DFT results

Compound, Space group, observed, Method, Remark, Result
yttrium chromate(V) (YCrO4), "I4_122, No. 98", -, HSE06 hybrid DFT, -, calculated minimum vertical gap between the valence and conduction bands 2.30 eV
KIO2Cl2, "Cmcm, No. 63", -, HSE06 hybrid DFT, -, calculated minimum vertical gap between the valence and conduction bands 4.58 eV; calculated band gap including spin-orbit coupling 4.46 eV; calculated direct band gap with SOC 4.52 eV
Y2Hf3N6 (yttrium hafnium nitride), "C2/m, No. 12", -, HSE06 hybrid DFT, -, calculated minimum vertical gap between the valence and conduction bands 2.01 eV; calculated band gap including spin-orbit coupling 1.44 eV
LiCrF4, P21/c, -, r²SCAN+U, -, calculated minimum vertical gap between the valence and conduction bands 3.39 eV
Hg4Al6Te13 (mercury aluminum telluride), "I-43m, No. 217", -, HSE06 hybrid DFT, -, calculated minimum vertical gap between the valence and conduction bands 0.63 eV; calculated band gap including spin-orbit coupling 0.64 eV
RbKMoS4 (rubidium potassium molybdenum sulfide), "P2_1/m, No. 11", -, HSE06 hybrid DFT, -, calculated minimum vertical gap between the valence and conduction bands 2.39 eV; calculated band gap including spin-orbit coupling 2.35 eV
PaIBr6, "C2/m, No. 12", -, HSE06 hybrid DFT, -, calculated minimum vertical gap between the valence and conduction bands 2.60 eV; calculated band gap including spin-orbit coupling 2.44 eV; calculated direct band gap with SOC 2.44 eV
Zn4In2O7 (zinc indium oxide), "P6_3/mmc, No. 194", -, HSE06 hybrid DFT, -, calculated minimum vertical gap between the valence and conduction bands 2.27 eV
SrTmInBr6, P-31c, -, HSE06 hybrid DFT, 4f levels left out, calculated minimum vertical gap between the valence and conduction bands 4.07 eV
wurtzite boron monophosphide, -, "BP (F-43m): smallest direct gap = 4.25 eV (film, photo- and electroreflectance)", GW (G0W0@r²SCAN), -, calculated minimum vertical gap between the valence and conduction bands 3.80 eV; QP weight at the VBM 0.80; QP renormalization factor Z_CBM 0.82
Fr2RaU2O7, I4/mmm, -, HSE06 hybrid DFT, -, calculated minimum vertical gap between the valence and conduction bands 3.77 eV
RbNaMgO2 (rubidium sodium magnesium oxide), "C2/c, No. 15", -, HSE06 hybrid DFT, -, calculated minimum vertical gap between the valence and conduction bands 4.26 eV; calculated band gap including spin-orbit coupling 4.25 eV
C14H15Cl2N3Zn, "P-1, No. 2", -, HSE06 hybrid DFT, -, calculated minimum vertical gap between the valence and conduction bands 1.97 eV; calculated band gap including spin-orbit coupling 1.97 eV
CsLiGd2S4, Cmcm, -, r²SCAN+rVV10, -, calculated minimum vertical gap between the valence and conduction bands 2.28 eV
BaZn(CO3)F2, "P6_3/m, No. 176", -, HSE06 hybrid DFT, -, calculated minimum vertical gap between the valence and conduction bands 7.21 eV
AgBeGaO3 (silver beryllium gallium oxide), "R3m, No. 160", -, HSE06 hybrid DFT, -, calculated minimum vertical gap between the valence and conduction bands 3.96 eV; calculated band gap including spin-orbit coupling 2.79 eV
CmP5, "P2_1/m, No. 11", -, HSE06 hybrid DFT, -, calculated minimum vertical gap between the valence and conduction bands 0.60 eV; calculated band gap including spin-orbit coupling 0.57 eV
Ge3As2P, "C2/m, No. 12", -, HSE06 hybrid DFT, -, calculated minimum vertical gap between the valence and conduction bands 1.11 eV; calculated band gap including spin-orbit coupling 0.98 eV
Rb2UNpN4 (rubidium uranium neptunium nitride), "P2/m, No. 10", -, HSE06 hybrid DFT, -, calculated minimum vertical gap between the valence and conduction bands 1.23 eV
RbMnH3 (rubidium manganese hydride), "P6_3/mmc, No. 194", -, HSE06 hybrid DFT, -, calculated minimum vertical gap between the valence and conduction bands 2.36 eV
Ag2NiCr2S6, C2/m, -, HSE06 hybrid DFT, -, calculated minimum vertical gap between the valence and conduction bands 1.28 eV
BaMg2P2 (barium magnesium phosphide), "P-3m1, No. 164", -, GW (G0W0@r²SCAN), -, calculated minimum vertical gap between the valence and conduction bands 2.82 eV; QP weight at the VBM 0.76; QP renormalization factor Z_CBM 0.79; calculated band gap including spin-orbit coupling 2.13 eV; calculated direct band gap with SOC 2.79 eV
La2AtBr5, Pm, -, HSE06 hybrid DFT, -, calculated minimum vertical gap between the valence and conduction bands 3.89 eV; calculated band gap including spin-orbit coupling 3.31 eV; calculated direct band gap with SOC 3.31 eV
Cs2NaAlH6 (cesium sodium aluminum hydride), "Fm-3m, No. 225", -, HSE06 hybrid DFT, -, calculated minimum vertical gap between the valence and conduction bands 3.59 eV; calculated band gap including spin-orbit coupling 3.16 eV